1. B2 ScAg (Pm-3m): r²SCAN DOS within ~0.2 eV of EF 0.712 states/eV per atom, average band velocity magnitude at EF 5.254 10⁵ m/s, intraband plasma frequency ωp (isotropic average) 5.372 eV, direction-averaged ρλ 9.935 10⁻¹⁶ Ω m²
2. indium(I) bromide (No. 63): PBEsol wavenumber of the lowest-lying optical phonon at the Brillouin zone centre (negative if imaginary) 23.59 1/cm
3. BaGaGeH (No. 156): HSE06@PBE calculated minimum direct energy gap 0.699 eV
4. VFe₃N (No. 123), -1.5% biaxial strain in (110), no Poisson relaxation: LDA (remark: doubtful) strain energy 9.762 meV atom⁻¹, average in-plane stress (tensile positive) -10.78 GPa
5. 6H-silicon carbide, uniaxial strain ε = +1.6% along [0001]: PET-OMAD-S (machine-learned potential) volume per atom 10.5 Å³/atom; vs measured: unstrained SiC (6-layer polytype, P63mc): volume = 10.36 Å³/atom (diffraction)
6. InAl2N3 (I-4m2): LDA hole conductivity effective mass (directional harmonic mean) 0.515 mₑ
7. Cs₂GaBrF₄ (No. 123): r²SCAN+rVV10 mass density 4.94 g/cc, formation energy with respect to competing phases 8 meV atom⁻¹, atomization energy per atom 4.01 eV/atom
8. NaFePt₂O₆ (No. 11): r²SCAN+U max. atomic moment 3.93 μB, Js 0.00 T, energy of the lowest non-ferromagnetic order relative to the ferromagnetic state -34 meV per magnetic atom